Computed values

[r²SCAN] AgAl (space group Pmmn): imaginary part of the interband dielectric function at 3 eV = 14, imaginary part of the interband dielectric function at 5 eV = 3.1
[r²SCAN shifted to the HSE06 gap] NdTb₃S₆ (space group P2₁/m) (remark: 4f levels left out): theoretical excess of the optical onset over the energy gap = 0.63 eV, energy at which direct absorption first reaches 10 per micrometre = 3.72 eV, 589 nm absorption coefficient due to k-conserving transitions = 0.041 per μm, photovoltaic efficiency limit of a 0.5 μm film from direct optical transitions = 10.3 %
[r²SCAN] Al₂Cr₄Se₉ (space group P3̄c1): cell volume per atom = 20.2 Å^3/atom
[r²SCAN] Y₆AsP₂Se₃ (space group C2/m): yttrium 4d density of states at the Fermi energy per eV per yttrium atom = 0.55, arsenic 4s density of states at the Fermi energy per eV per arsenic atom = 0.004, arsenic 4p density of states at the Fermi energy per eV per arsenic atom = 0.080, phosphorus 3p density of states at the Fermi energy per eV per phosphorus atom = 0.059, selenium 4p density of states at the Fermi energy per eV per selenium atom = 0.074
[Boltzmann equation in PET-OMat, on a structure that the potential relaxed and DFT didn't] CdCoFe₄O₈ (space group F4̄3m), temperature: 300, grain: 50: coherence fraction κC/κL at 300 K (MLIP, BTE) = 5.87 %, τ_4ph⁻¹/τ_tot⁻¹ for heat-carrying phonons at T = 300 K (machine-learned potential, Boltzmann equation) = 4.0 %, phonon MFP at 50% of cumulative κL at 300 K from the Boltzmann transport equation with an MLIP = 71.7 nm, MLIP lattice thermal conductivity in the a direction at 300 K from the phonon BTE = 8.71 W/m·K, phononic thermal conductivity κph parallel to the crystallographic b axis at 300 K from the BTE with a machine learning potential (MLP) = 8.71 W/m·K, c-axis lattice thermal conductivity at 300 K from the Boltzmann transport equation with a machine-learned potential = 8.71 W/m·K
[r²SCAN+U with independent particles and r²SCAN+U's gap, where absorption reaches 1 per μm] alpha-copper iodate: absorption onset (α = 1 μm⁻¹) = 2.31 eV
[r²SCAN] MgRh₂B₂ (space group Fddd): mean Bader basin volume V_Bader of Mg = 6.6 Å3, mean Bader basin volume V_Bader of Rh = 20.2 Å3, mean Bader basin volume V_Bader of B = 9.9 Å3
[HSE06] NaBa₄Sb₃O₁₂ (space group Im3̄m), V(Ba) defect (remark: further charges may be stable): (0/2+) level relative to the valence band maximum = 0.54 eV, (0/2+) level's depth below the conduction band minimum = 3.04 eV, (1−/0) level relative to the valence band maximum = 0.60 eV, (1−/0) level's depth below the conduction band minimum = 2.98 eV, (2−/1−) level relative to the valence band maximum = 0.63 eV, (2−/1−) level's depth below the conduction band minimum = 2.95 eV
[r²SCAN] SrPtIn (space group P2₁/m): formation energy = -0.87 eV per atom
[BEEF-vdW] Bi3Se4 (space group R-3m), Zr substituting for Bi (site 2 of 2), 1 in 12: density of electronic states g(E) within roughly 0.4 eV on either side of the Fermi level = 0.531 states/eV per atom
[r²SCAN + spin-orbit coupling] Ag₅VS₄F₂ (space group Amm2), holes (remark: The undoped crystal's own electrons and holes change the coefficient by 10 μV/K or more up to 10¹⁹ per cm³ at 600 K and up to 10²⁰ at 900 K, and the second set's often at heavier doping and lower temperature too. Those values hang on the gap, and on giving electrons and holes the same relaxation time. r2SCAN usually makes a gap too narrow. HSE06 gives these bands a gap of 1.10 eV): thermopower at 600 K for a doping level of 1e+18 cm⁻³ = 134 μV/K, thermopower at 600 K for a doping level of 1e+19 cm⁻³ = 442 μV/K, thermopower at 600 K for a doping level of 1e+20 cm⁻³ = 316 μV/K, thermopower at 600 K for a doping level of 1e+21 cm⁻³ = 135 μV/K
[r²SCAN] MoGeAs (space group C2/m), (201̄)-oriented surface: vacuum work function = 4.74 eV
[r²SCAN] LiIrTe₂ (space group P3̄m1): volumetric mass density = 8.563 g/cc, mean nearest-neighbour (NN) spacing = 2.757 angstrom, cell parameter a = 4.105 angstrom, c = 6.037 angstrom, ⟨dNN⟩ (Te site, 6-fold coordination) = 2.816 angstrom
[r²SCAN] hexagonal lanthanum(III) hydroxide (remark: without LO-TO splitting): highest phonon wavenumber at q = 0 (without LO–TO splitting) = 3795 cm^-1 [measured: highest zone-centre phonon = 3616 cm⁻¹ (hexagonal, powder, FT-IR)]
[HSE06 + spin-orbit coupling] Ba₄Ti₃O₁₀ (space group I4/mmm), electrons: thermopower at 300 K for a doping level of 1e+18 cm⁻³ = -528 μV/K, thermopower at 300 K for a doping level of 1e+19 cm⁻³ = -330 μV/K, thermopower at 300 K for a doping level of 1e+20 cm⁻³ = -138 μV/K, thermopower at 300 K for a doping level of 1e+21 cm⁻³ = -25 μV/K
[r²SCAN] RbCuTe3 (space group C2/c): formation energy = -0.44 eV per atom